Calculated properties

Measurements on MgSc2S4 (Fd-3m) find a volume of 21.43 Å³/atom (diffraction). Calculations on MgSc2S4 (space group Imma) with a learned potential, on a structure that the potential relaxed and DFT didn't yield a volume after relaxation with a machine-learning interatomic potential instead of DFT of 19.80 Å^3/atom, a MLFF formation energy E_form of the MLFF-optimised structure without DFT re-optimisation of -2.036 eV atom⁻¹ and a ΔE_MLIP vs. competing phases (MLIP-relaxed, not DFT-relaxed) of 44 meV atom⁻¹.